Simulation summary

MoPSb [Cmc2₁] (ε_biax = -2.4% in the (100) plane) was studied in MACE-MPA-0 (machine-learned potential), where its energy difference ΔE with respect to the unstrained lattice equals 16.02 meV/atom and its direction-averaged in-plane stress σip (positive for tension) equals -6.437 GPa.

ordered MgSe₀.₅S₀.₅ [Pna2₁] was studied in HSE06 hybrid DFT (remark: without LO-TO splitting), where its top zone-centre optical mode equals 346 cm⁻¹.

Within r2SCAN meta-GGA, Y₃Pd₄In₄ [Immm] is found to have a computed band gap Eg of 0.0 eV.

Within r2SCAN meta-GGA, CaPdAg [Imma] is found to have a worst-axis ρ0λ of 18.5 ×10⁻¹⁶ Ω m².

Within r2SCAN meta-GGA, MgTeO₄(001) surface [P2/c] (top layer O, then O and MgTe, from the bulk band edges) is found to have a surface electron affinity (EA) of 5.5 eV.

Experimentally, Y2Si2O7 (C2/m) has a thermal conductivity of 6.3 W/(m K) (polycrystal, 295 K, steady-state thermoreflectance). Within r2SCAN meta-GGA, beta-Y2Si2O7 [C2/m] (temperature: 300) is found to have a largest principal value of the r2SCAN BTE lattice thermal conductivity tensor at 300 K of 10.81 W/mK, an average LTC at 300 K excluding isotope scattering, from r2SCAN Boltzmann transport calculations of 8.31 W/mK, a four-phonon (4ph) share of scattering among the phonons responsible for heat transport at 300 K from the Peierls–Boltzmann equation in r2SCAN of 15.5 %, a Λ at κ_cum/κL = 0.5 (r2SCAN phonon BTE, 300 K) of 35.8 nm, a r2SCAN phonon thermal conductivity in the a direction at 300 K from Boltzmann transport theory of 10.67 W/mK and a b-axis lattice thermal conductivity at 300 K from the Boltzmann transport equation with r2SCAN of 6.34 W/mK.

Within r2SCAN+U, Co₂(SeO₃)F₂ [Pnma] (remark: without LO-TO splitting) is found to have a top zone-centre optical mode of 832 cm⁻¹.

Within OFR2, Ga3Al2P4Sb [Imm2] (+4.5% biaxial strain in the (001) plane) is found to have a mh* (harmonic average over directions) of 0.244 m_e.

Within r2SCAN meta-GGA, FeCo₃(102) surface [P4/mmm] (top layer FeCo₃, then FeCo₃) is found to have an electron work function of 5.1 eV.

ordered Sn₀.₅Ge₀.₅Se₂ [P4₁22] was studied in r2SCAN meta-GGA, where its shear modulus of elasticity equals 26 GPa and its modulus of elasticity equals 64 GPa.

Within r2SCAN+rVV10, Ba₂NBr [R-3m] is found to have a bandgap pressure coefficient αP of -52.1 meV/GPa, a computed slope of Eg versus the natural logarithm of volume of 2.31 eV, a computed aV (lowest direct gap) of 2.31 eV and a bulk modulus of 44.4 GPa.

Within r2SCAN+U, NaCrTiO₄ [Imma] is found to have a computed band gap Eg of 2.1 eV.